DFT results

## Y₂Pt₂Sn in P4/mbm, no. 127, spin polarization neglected
PBE results
atomic volume: 22 A^3/atom

## TiN: the TiN(001) surface with 1 Hf, 1 N and 2 H added, structure 70ef73
PBEsol results
E_rel (start = 0): 0.21 eV

## ordered In₀.₅Al₀.₅As₀.₅Sb₀.₅ in P3m1, no. 156
PBE results
remark: doubtful: it includes the strain energy of another functional's geometry
formation enthalpy: -0.2 eV/atom

## otavite (CdCO₃)
r²SCAN results
effective hole mass m_h* along the direction of largest mass: 3.41 m0
VB1–VB2 splitting at the VBM: 0.79 eV
smallest splitting between the lowest and next conduction bands near the conduction band minimum: 1.38 eV
minimum splitting between the top two valence bands near the VBM: 0.31 eV

## NaCl-type YSe, (001) plane strained biaxially by -1%
r²SCAN results
resistivity–mean free path product in the basal plane: 10.58 10⁻¹⁶ Ω m²
bulk resistivity × MFP, c direction: 10.81 10⁻¹⁶ Ω m²
elastic strain energy: 3.564 meV per atom
⟨σ_∥⟩ (tension positive): -2.448 GPa

## ZrP2 in P6/mmm
LDA results
theoretical E_g: 0.0 eV

## La₂NiZnPb₂ in P3m1, no. 156
r²SCAN results
theoretical density: 8.83 g/cm³
formation energy with respect to competing phases: 58 meV per atom
E_coh: 3.83 eV/atom
DOS at E_F: 0.08 per eV per atom

## NaPF6 in Fm-3m
PBE0 results
theoretical minimum direct band gap: 10.50 eV
theoretical density: 2.31 g/cm³
formation energy with respect to competing phases: -128 meV per atom
experimental value: density = 2.369 g/cm³ (298 K)

## CoFeF₆ in P2/m, no. 10, transition: Néel
r2SCAN+U fit to orders, Monte Carlo results
Néel point from a spin-model fit to magnetic orders: 559 K

## CoB₂O₄ in C2/c, no. 15
r²SCAN results
maximum on-site magnetic moment: 2.58 Bohr magnetons
saturation magnetization: 0.00 T
E(lowest non-FM order) − E(FM): -28 meV per magnetic atom

## CoNiAlAs(010) surface in Pmc2₁, no. 26, thickness t = 11.4 Å
AM05 results
WF: 4.1 eV

## Cd3HgS4 in P-43m
LDA results
atomic volume: 24 A^3/atom

## B2 MgRh
r²SCAN results
atomic volume: 15 A^3/atom
experimental value: volume = 14.88 Å³/atom (diffraction)

## ordered CuI₀.₂₅Cl₀.₇₅ in P4̄3m, no. 215, (111) plane strained biaxially by -2%
GLLB-SC results
theoretical E_g: 2.3 eV

## NaHF₂ in R3̄m, no. 166, P = 4 GPa
PBEsol results
unit-cell edge length a: 3.295 Å
lattice parameter c: 13.75 Å
theoretical density: 2.389 g/cm³
mean distance to the closest neighbouring atom: 1.408 Å
shortest center-to-vertex distance in the Na coordination polyhedron: 2.226 Å
maximum distance from Na to its first-shell neighbors: 2.226 Å
experimental value: NaHF2 (R-3m) at ambient pressure: a = 3.474, c = 13.75 Å (diffraction), density = 2.14 g/cm³

## CuCo₂Ge₂ in Pmma, no. 51
SevenNet-l3i5 (machine-learned potential) results
atomic volume: 13 A^3/atom

## BaPuF₆ in C2, no. 5
r²SCAN results
theoretical density: 7.20 g/cm³
E_coh: 5.36 eV/atom

## LiMoO₂ in I4₁/amd, no. 141
r2SCAN+U results
theoretical density: 5.65 g/cm³
formation energy with respect to competing phases: -41 meV per atom

## SrBi in P6₃/mmc, no. 194
r2SCAN, from the optical spectrum results
Drude plasma frequency: 4.31 eV

## Nb₂CuZn₃ in R3̄m, no. 166
r2SCAN with the coupling to phonons results
linear specific heat coefficient at the r2SCAN level: 11.14 mJ/(mol K²)

## magnesite (MgCO₃) in R3̄c, no. 167
PET-MAD-S 1.6 (machine-learned potential) results
lattice thermal conductivity (κ_xx + κ_yy + κ_zz)/3 at 300 K: 16.27 W/mK
phonon thermal conductivity perpendicular to the c-axis at 300 K: 16.11 W/mK
κ_L along the c axis at 300 K: 16.61 W/mK
Tr(κ_L)/3 at 300 K with zero isotopic mass variance: 16.68 W/mK
experimental value: thermal conductivity = 5.84 W/(m K) (magnesite, 293 K), thermal conductivity = 7.95 W/(m K) (polycrystal, 99% dense, 308 K, measured on a machined disk), thermal conductivity = 5.83 W/(m K) (magnesite)

## BaSr₂WO₆ in R3, no. 146
r²SCAN results
formation enthalpy: -3.0 eV/atom

## AuCu3-type YIn3 in Pm-3m, -4.5% biaxial strain in the (001) plane, other dimensions held
PBEsol results
mean distance to the closest neighbouring atom: 3.083 Å
shortest center-to-vertex distance in the In coordination polyhedron: 3.083 Å
maximum distance from In to its first-shell neighbors: 3.156 Å

## TiNb₃Ru₄ in P4/mmm, no. 123, (001) plane strained biaxially by -3.6%
r²SCAN results
theoretical E_g: 0.0 eV

## Sr₂NiCoO₆ in P3̄m1, no. 164
r2SCAN+U results
theoretical density: 5.44 g/cm³
formation energy with respect to competing phases: 23 meV per atom

## MgZn5O6 in Cmmm
r²SCAN results
atomic volume: 12 A^3/atom

## HfSSe in P2₁/m, no. 11
WC results
theoretical smallest direct gap: 0.692 eV

## NaPdSn2F11 in C2/m
r²SCAN results
theoretical density: 4.41 g/cm³
formation energy with respect to competing phases: 12 meV per atom
E_coh: 3.92 eV/atom

## Na₃AuF₄ in P3̄m1, no. 164
DD-RSH-CAM with spin-orbit coupling results
theoretical E_g: 5.5 eV

## ThGeTe in Pnma, no. 62
r²SCAN results
theoretical density: 8.65 g/cm³
formation energy with respect to competing phases: 41 meV per atom
E_coh: 5.12 eV/atom
DOS at E_F: 0.15 per eV per atom
experimental value: ThGeTe (tetragonal): density = 8.97 g/cm³ (powder, X-ray density)

## BaCuSF in Cmcm
r²SCAN results
theoretical density: 4.64 g/cm³
E_coh: 4.71 eV/atom

## WSTe in R3m
HSEsol results
theoretical smallest direct gap: 1.967 eV